formula & method & unit cell volume \\
\hline
SrScCuS3 (Cmcm, Z = 4, powder X-ray diffraction) & experiment & 479.7 Å³, or 19.99 Å³ per atom \\
I (Cmce, 8 atoms per cell, 100 K, diffraction) & experiment & 329.2 Å³, or 41.15 Å³ per atom \\
YbCuSi (P63/mmc, Z = 2) & experiment & 105.6 Å³, or 17.60 Å³ per atom \\
C8H9NOS (P-1, 40 atoms per cell, 223 K, diffraction) & experiment & 414 Å³, or 10.35 Å³ per atom \\